DFT results

BeZnSeTe (P3m1), -0.5% biaxial strain in the (0001) plane / GGA-PBEsol / lattice constant a: 3.940 Å / lattice constant c: 6.535 Å / density: 5.309 g/cm³ / mean distance to the nearest neighbour: 2.325 Å / shortest distance from Be to its first shell of neighbours: 2.220 Å / longest distance from Be to its first shell of neighbours: 2.424 Å
C15 TaV2 (Fd-3m) / GGA-PBE / formation energy: -0.11 eV/atom
1T-LiTiS2 (P-3m1) / r2SCAN+rVV10 / least plasma energy over polarisations: 1.27 eV / share of sunlight that a flat surface absorbs: 66 % / plasmonic quality −ε1/ε2 at 633 nm: 0.00 / reflectance at 633 nm: 18 %
RuNiGe₄ (R3̄m) / r²SCAN / density: 7.768 g/cm³ / mean distance to the nearest neighbour: 2.472 Å / lattice constant a: 4.063 Å / lattice constant c: 20.20 Å / mean distance from the Ge site to its 10 nearest neighbours: 2.733 Å
Nb₃MoN₄ (P6̄m2) / r²SCAN / elastic constant C33: 646.4 GPa / elastic constant C44: 168.6 GPa / Poisson's ratio (Hill average): 0.261 / longitudinal speed of sound in a polycrystal: 8.365 km/s / transverse speed of sound in a polycrystal: 4.754 km/s / elastic Debye temperature: 718.6 K
BaPd₂Pb₂ (P4/nmm), wavelength: 532, thickness: 10 / PBEsol, for the best-conducting or the mean polarisation / energy of the lowest plasmon for the best-conducting or the mean polarisation: 10.52 eV
Ir₅Zn₂GaB₂ (P4/mbm) / a learned potential, quasi-harmonic to first order, on a structure that the potential relaxed and DFT didn't / mean linear thermal expansion at 300 K by a learned potential: 9.3 10⁻⁶/K / mean linear thermal expansion from 300 to 1000 K by a learned potential: 9.9 10⁻⁶/K / mean Grüneisen parameter at 300 K by a learned potential: 2.38 / thermal pressure coefficient at 300 K by a learned potential: 6.94 MPa/K / thermal expansion along a at 300 K by a learned potential: 10.4 10⁻⁶/K / thermal expansion along b at 300 K by a learned potential: 10.4 10⁻⁶/K
LaZnIn (P6₃/mmc) / r²SCAN / shear modulus: 42 GPa / Young's modulus: 103 GPa
α-PbO2-type ZnF₂ / r²SCAN / density: 5.05 g/cm³ / energy above competing phases: -2556 meV/atom / cohesive energy: 3.66 eV/atom [observed: ZnF2 (P42/mnm): cohesive energy 3.63 eV per atom (heats of formation); ZnF2 (tetragonal, P42/mnm): density 4.84 g/cm³]
BaSn(PO₄)₂ (C2/m) / r²SCAN / formation energy: -2.59 eV/atom
NaSn₂SbS₄ (Cm) / r2SCAN+rVV10 / magnetic moment: 0.00 μB/atom
MgGa₄ (I4/m) / GGA-PBE / density: 5.31 g/cm³ / energy above competing phases: 27 meV/atom / cohesive energy: 2.46 eV/atom / states at Fermi level: 0.39 per eV per atom
rhombohedral BiI3 (R-3) / a calculation of effective masses (r2SCAN on HSE06+D3's structure, without spin-orbit coupling) / hole mass in the lightest direction: 1.41 mₑ / hole mass in the heaviest direction: 1.51 mₑ / holes' distance to the next band at their edge: 0.28 eV / electrons' least distance to the next band, among the states near their edge: 0.08 eV / holes' least distance to the next band, among the states near their edge: 0.01 eV / mean mass of the heavier carrier in r2SCAN: 1.48 mₑ
aragonite (CaCO₃) / GGA-PBE / volume: 11.7 Å³/atom [observed: volume 11.35 Å³/atom (diffraction)]
Fe(SCN)₂ (C2/m) / r2SCAN+rVV10 / density: 2.49 g/cm³ / energy above competing phases: 365 meV/atom / cohesive energy: 5.05 eV/atom
B3 AlP, under uniaxial strain of +1% in the [111] direction / r²SCAN / volume: 20.6 Å³/atom
CaSnTe₂ (P4/mmm) / r²SCAN / electronic permittivity: 22.43
Ca₈Mg₈Ti₃Si₅O₃₂ (Pm) / r2SCANh / energy above competing phases: 36 meV/atom
Ga2TeSe (R3m), sheet, 3 layers / revPBE+D3(BJ) / cleavage energy: 0.52 J/m2
La₄TeS₃O₄ (Cm) / MACE-MPA-0 (machine-learned potential) / bulk modulus: 88 GPa
zincblende CoO / HSE / formation energy: -1.49 eV/atom [observed: CoO (cubic, Fm-3m): formation enthalpy -237.9 kJ/mol, or -1.233 eV/atom (298.15 K)]
ordered ScZn₀.₅Cd₀.₅ (Fm3̄m) / GGA-PBEsol / bulk modulus: 80 GPa
PtO₂, two-dimensional crystal, two monolayers stacked with a 180° twist, oxygen above oxygen / PBE+D3(BJ) / binding energy of the two layers: 0.264 J/m²
NaFe₁₁O₁₆ (C2) / r2SCAN+U / largest atomic moment: 3.92 μB / magnetisation: 0.87 T